r2SCAN+rVV10 shifted to the HSE06 gap run on C6H20Cl4N4 (C2/m) finished: long-wavelength refractive index = 1.69, high-frequency dielectric constant = 2.86, optical constant n at 589 nm = 1.71, long-wavelength birefringence = 0.106, birefringence at a wavelength of 589 nm = 0.118, νd = 45
r2SCAN+U run on double perovskite Ca2CrSbO6 finished: μ_Cr = 2.44 Bohr magnetons; vs measured: ordered moment = 2.564 μB (for Cr, 2 K, neutron powder diffraction)
r2SCAN run on orthorhombic BaAuAl3 (Cmcm, #63) finished: orbital-resolved DOS at EF for Ba 5d (eV⁻¹ per Ba atom) = 0.47, orbital-resolved DOS at EF for Au 5d (eV⁻¹ per Au atom) = 0.078, orbital-resolved DOS at EF for Al 3p (eV⁻¹ per Al atom) = 0.31
r2SCAN with spin–orbit coupling run on triclinic ZnIn3AsSe4 (P1, #1) finished: thermoelectric power of the undoped crystal at 600 K = -711 μV K⁻¹, thermoelectric power of the undoped crystal at 900 K = -464 μV K⁻¹